We ran DFT-r2SCAN on VMgN2 (P2/c) and found that its pressure coefficient of the band gap dE_g/dP is -29.6 meV/GPa, its calculated band gap volume deformation potential is 5.70 eV, its calculated V(∂Eg^dir/∂V) is 3.39 eV, its slope of ln(magnetic moment) vs. ln(volume) is 1.15 and its B is 192 GPa.
When Sr3B6O11F2 (P2_1) is calculated with DFT-r2SCAN, the pressure coefficient of the band gap dE_g/dP is 78.9 meV/GPa, the calculated band gap volume deformation potential is -6.92 eV, the calculated V(∂Eg^dir/∂V) is -6.92 eV and the B is 87.7 GPa.
We ran r2SCAN+rVV10 on C4H21NO6 (P21/m) and found that its pressure coefficient of the band gap dE_g/dP is 157 meV/GPa, its calculated band gap volume deformation potential is -2.41 eV, its calculated V(∂Eg^dir/∂V) is -2.90 eV and its B is 15.3 GPa.
When monoclinic Li2CO3 is calculated with DFT-r2SCAN, the pressure coefficient of the band gap dE_g/dP is -9.0 meV/GPa, the calculated band gap volume deformation potential is 0.45 eV, the calculated V(∂Eg^dir/∂V) is 1.00 eV and the B is 50.1 GPa. Experimentally, Li2CO3 (C2/c) has a bulk modulus of 31.5 GPa (powder, high-pressure neutron diffraction).
We ran DFT-r2SCAN on double perovskite OsNd2LiO6 (remark: 4f levels left out; 4f moments left out) and found that its pressure coefficient of the band gap dE_g/dP is -17.2 meV/GPa, its calculated band gap volume deformation potential is 2.09 eV, its calculated V(∂Eg^dir/∂V) is 2.09 eV, its slope of ln(magnetic moment) vs. ln(volume) is 0.13 and its B is 122 GPa.
When hexagonal GeSb4Te7 (P-3m1) is calculated with r2SCAN+rVV10, the pressure coefficient of the band gap dE_g/dP is -155 meV/GPa, the calculated band gap volume deformation potential is 4.71 eV, the calculated V(∂Eg^dir/∂V) is 7.01 eV and the B is 30.4 GPa.
We ran DFT-r2SCAN on V5TlS8 (Cm) and found that its pressure coefficient of the band gap dE_g/dP is -6.5 meV/GPa, its calculated band gap volume deformation potential is 0.43 eV, its calculated V(∂Eg^dir/∂V) is -0.31 eV, its slope of ln(magnetic moment) vs. ln(volume) is 0.47 and its B is 65.2 GPa.
We ran DFT-r2SCAN on Ag2ZnO2 (P43212) and found that its pressure coefficient of the band gap dE_g/dP is 16.2 meV/GPa, its calculated band gap volume deformation potential is -1.65 eV, its calculated V(∂Eg^dir/∂V) is -1.65 eV and its B is 102 GPa.
When Co2NbYSb2 (Pmn2_1) is calculated with DFT-r2SCAN, the pressure coefficient of the band gap dE_g/dP is 6.0 meV/GPa, the calculated band gap volume deformation potential is -0.74 eV and the B is 124 GPa.
When Cu2MgF8 (P21/c) is calculated with DFT-r2SCAN, the pressure coefficient of the band gap dE_g/dP is -63.4 meV/GPa, the calculated band gap volume deformation potential is 2.41 eV, the calculated V(∂Eg^dir/∂V) is 2.37 eV and the B is 38.1 GPa.
We ran DFT-r2SCAN on TlFeS2 (C2/m) and found that its pressure coefficient of the band gap dE_g/dP is -41.0 meV/GPa, its calculated band gap volume deformation potential is 0.79 eV, its calculated V(∂Eg^dir/∂V) is 0.70 eV, its slope of ln(magnetic moment) vs. ln(volume) is 0.23 and its B is 19.4 GPa.
When TaAg3Se4 (P-43m) is calculated with r2SCAN+rVV10, the pressure coefficient of the band gap dE_g/dP is 45.4 meV/GPa, the calculated band gap volume deformation potential is -1.07 eV, the calculated V(∂Eg^dir/∂V) is 0.36 eV and the B is 23.6 GPa.